First-principles data

Within r2SCAN, the Y-Ga-Al compound YGaAl [Pnma, orthorhombic] is found to have an Al 3p orbital occupancy per atom of 2.1 and a DOS-weighted average of E − E_F over occupied Al 3p states of -3.25 eV.
Within r2SCAN, the Au-Zn compound Au7Zn3 [C2/m, monoclinic] is found to have an incompressibility of 138 GPa.
WFeGe (tungsten iron germanide) [F-43m, cubic] (temperature: 900, bands: hse06, carriers: holes, doping: 19) was studied in strained cells' levels (r2SCAN, without spin-orbit coupling), where its valence-band deformation potential equals 1.4 eV.
AuInSe2 [I-42m] (at 300 K) was studied in r2SCAN+rVV10, where its phononic part of the thermal conductivity for heat flow along the crystallographic a axis equals 3.0 W m⁻¹ K⁻¹, its lattice thermal conductivity along [010] equals 3.0 W m⁻¹ K⁻¹ and its c-axis lattice thermal conductivity equals 0.95 W m⁻¹ K⁻¹.
Mn3Sn2Se2 (manganese tin selenide) [R-3m, rhombohedral] (NM calculation) was studied in WC, where its near-Fermi-level density of states (DOS, window half-width ≈ 0.4 eV) equals 1.650 states/eV per atom.
zinc-blende BeTe (temperature: 300) was studied in r2SCAN, where its r2SCAN BTE lattice thermal conductivity along c at 300 K equals 77.62 W m⁻¹ K⁻¹.
CsRbK2OI2 [I4mm, tetragonal] was studied in r2SCAN+rVV10, where its energy above the convex hull equals 3 meV per atom, its E_coh per atom equals 2.86 eV atom⁻¹, its mass per unit volume equals 3.58 g/cc and its formation energy with SOC equals -1.533 eV atom⁻¹.
Within r2SCAN+rVV10, C4H4O4 [Pc, monoclinic] is found to have a bulk-to-shear modulus ratio of 2.17, a longitudinal sound velocity v_L of 4.14 km/s, a transverse speed of sound of 2.21 km/s, a Debye sound velocity v_D of 2.47 km/s, a Debye temperature θ_D of 354 K and a κ_min of 1.1 W m⁻¹ K⁻¹.
Conduction electrons in SrCa(O2)2 [C2, monoclinic] was studied in r2SCAN+SOC, where its S at carrier concentration 1e+18 cm⁻³ and T = 600 K equals -706 μV K⁻¹, its S at carrier concentration 1e+19 cm⁻³ and T = 600 K equals -508 μV K⁻¹, its S at carrier concentration 1e+20 cm⁻³ and T = 600 K equals -311 μV K⁻¹ and its S at carrier concentration 1e+21 cm⁻³ and T = 600 K equals -129 μV K⁻¹.
La2CdO2S2 [P42/nmc, tetragonal] was studied in r2SCAN, where its density-of-states mass of conduction electrons equals 0.50 m₀, its effective conduction band density of states (300 K) equals 8.8e+18 cm⁻³, its CB1–CB2 separation equals 0.01 eV, its hole effective mass equals 1.3 m₀, its density of states effective mass of holes equals 2.4 m₀ and its effective density of states at the valence band edge at 300 K equals 9.2e+19 cm⁻³.
Within r2SCAN, CoSi4 (cobalt silicide) [P3121, trigonal] is found to have an optical dielectric constant (real part, 633 nm) of 24 and an absorptive part ε_2 of the complex permittivity for 633 nm light of 28.
Within r2SCAN, Zn2(TeO3)F2 [Pnma, orthorhombic] (temperature: 300 K) is found to have a wavenumber below which modes carry 50% of the heat in a polycrystal with 100 nm grains of 59 1/cm and a wavenumber below which modes carry 90% of the heat in a polycrystal with 100 nm grains of 216 1/cm.
Within r2SCAN+SOC, the Pd-Ni-Al compound PdNi2Al [P4/mmm, tetragonal] (at p = 2.5 GPa) is found to have a near-Fermi-level density of states (DOS, window half-width ≈ 0.2 eV) of 0.617 states/eV per atom, a maximum site-projected spin moment of 0.419 μB and a max. abs. orbital moment on a single atom of 0.027 μB.
an AlP(110)/Si(110) stack was studied in r2SCAN+rVV10, where its work of separation equals 2.75 J/m², its shortest interatomic distance across the interface equals 2.29 Å and its interface dipole potential step equals -0.42 eV.
a SiO2(101) (I-42d)/BeO(11-20) stack was studied in r2SCAN+rVV10, where its shortest interatomic distance across the interface equals 1.51 Å.
Within r2SCAN+rVV10, Na7Al2Sb5 (sodium aluminum antimonide) [P21/m, monoclinic] is found to have a minimum aluminum–antimony bond distance d_min of 2.71 Å and a minimum sodium–antimony bond distance d_min of 3.08 Å.
Within HSE12s, BaSrF2 [R-3m] is found to have a Voigt–Reuss–Hill shear modulus of 16.83 GPa, a Young's modulus (Voigt–Reuss–Hill average) of 43.67 GPa, a C11 of 59.51 GPa, a C12 of 26.73 GPa, a C13 of 21.86 GPa and a C33 of 63.21 GPa.
Within r2SCAN+rVV10, RbAlUS4 (rubidium aluminum uranium sulfide) [P-1, triclinic] is found to have a mean atomic volume of 26 Å³ per atom.
Within r2SCAN+SOC, electrons in YAgMo2O8 [C2/m] is found to have a S at carrier concentration 1e+18 cm⁻³ and T = 900 K of -790 μV K⁻¹, a S at carrier concentration 1e+19 cm⁻³ and T = 900 K of -592 μV K⁻¹, a S at carrier concentration 1e+20 cm⁻³ and T = 900 K of -394 μV K⁻¹ and a S at carrier concentration 1e+21 cm⁻³ and T = 900 K of -199 μV K⁻¹.
Within PBEsol, pyrite-type NiS2 [Pa-3, cubic] is found to have a mean atomic volume of 14 Å³ per atom. When it is measured, the volume is 15.32 Å³/atom (295 K, diffraction).
The (010) face of Hf2WIrO8 (hafnium tungsten iridium oxide) [Cmm2, orthorhombic] (slab thickness = 10.2 Å) was studied in HISS, where its near-Fermi-level density of states (DOS, window half-width ≈ 0.2 eV) equals 0.157 states/eV per atom.
LaTiF6 (lanthanum titanium fluoride) [Immm, orthorhombic] was studied in r2SCAN+U, where its Curie–Weiss temperature equals -0.72 K.
a crystalline Zr3NbN4/a-HfO2 stack, with 7 interfacial O atoms per nm² was studied in r2SCAN (remark: a learned potential made the glass; this method failed its lab check), where its WF_eff equals 4.591 eV.
Rb4GaBr7 (rubidium gallium bromide) [C2, monoclinic] was studied in r2SCAN+rVV10 shifted to the HSE06 gap, where its lowest photon energy with direct absorption coefficient α_dir ≥ 1 μm⁻¹ equals 3.84 eV, its calculated absorption onset relative to the band gap equals 0.10 eV, its α at 589 nm (direct transitions only) equals 0.00 per μm and its ideal PCE at 0.5 μm absorber thickness (direct transitions only) equals 0.3 %.
the Rh-Pt-Ga compound Rh2PtGa [P4/mmm, tetragonal] was studied in r2SCAN (remark: metallic, and in good metals electrons carry most of the heat), where its bulk-to-shear modulus ratio equals 2.81, its longitudinal sound velocity v_L equals 5.06 km/s, its transverse speed of sound equals 2.49 km/s, its Debye sound velocity v_D equals 2.79 km/s, its Debye temperature θ_D equals 343 K and its κ_min equals 0.95 W m⁻¹ K⁻¹.
A hydrogen–tantalum defect pair (H_{i}–Ta_{Hf}) in HfO2 (hafnium oxide) [Pca21, orthorhombic] was studied in PBE0, where its E_bind for (Ta_{Hf}-H_{i})^•• formed from Ta_{Hf}^• + H_{i}^• (> 0 is attractive) equals -0.15 eV, its E_bind for (Ta_{Hf}-H_{i})^× formed from Ta_{Hf}^• + H_{i}′ (> 0 is attractive) equals 0.45 eV, its E_bind for (Ta_{Hf}-H_{i})′ formed from Ta_{Hf}^× + H_{i}′ (> 0 is attractive) equals 0.29 eV, its E_bind for (Ta_{Hf}-H_{i})′′ formed from Ta_{Hf}′ + H_{i}′ (> 0 is attractive) equals 0.32 eV and its E_bind for (Ta_{Hf}-H_{i})′′′ formed from Ta_{Hf}′′ + H_{i}′ (> 0 is attractive) equals 0.49 eV.
Within N12, LaMn2SiN [Cmcm, orthorhombic] (remark: not the ground state) is found to have a net magnetization of 0.5 Bohr magnetons per atom.
rhombohedral Mn5Al8 was studied in r2SCAN, where its Mn 3d projected DOS at the Fermi level (states/eV per Mn atom) equals 0.62 and its Al 3p projected DOS at the Fermi level (states/eV per Al atom) equals 0.18.
Within r2SCAN, NaRaBO3 [C2/m, monoclinic] is found to have a mean net atomic charge of Na from Bader analysis of 0.88 e, a mean net atomic charge of Ra from Bader analysis of 1.62 e, a mean net atomic charge of B from Bader analysis of 2.37 e and a mean net atomic charge of O from Bader analysis of -1.63 e.
Sc2InN (scandium indium nitride) [P63/mmc, hexagonal] was studied in r2SCAN, where its net magnetization equals 0.0 Bohr magnetons per atom.
A gallium vacancy (V_{Ga}) in stannite-type CuZn2GaS4 was studied in r2SCAN with HSE06 band edges, where its unpaired-electron count n_unp at a net charge of +2 equals 1, its unpaired-electron count n_unp at a net charge of +1 equals 0.00, its unpaired-electron count n_unp at a net charge of 0 equals 1, its unpaired-electron count n_unp at a net charge of -1 equals 2, its unpaired-electron count n_unp at a net charge of -2 equals 1 and its unpaired-electron count n_unp at a net charge of -3 equals 0.00.
Within r2SCAN with HSE06 band edges, a bismuth vacancy (V_{Bi}) in antiperovskite Ca3BiN [Pm-3m, cubic] (under the most favorable growth conditions for the defect) (remark: further charges may be stable) is found to have a defect formation energy E^f for a mid-gap Fermi level of 0.42 eV.